Calculated properties

ZnSb2O6 (zinc antimonate) [No. 136] by r²SCAN → Pugh's ratio B/G 2.04, longitudinal elastic wave velocity (vl) 7.02 km/s, S-wave velocity VS 3.82 km/s, Debye sound velocity vD 4.26 km/s, Debye temperature (ΘD) 565 K, minimum lattice thermal conductivity 1.6 W m-1 K-1 [experimental value: Debye temperature = 539 K (tetragonal trirutile, ceramic, calorimetric, heat capacity)]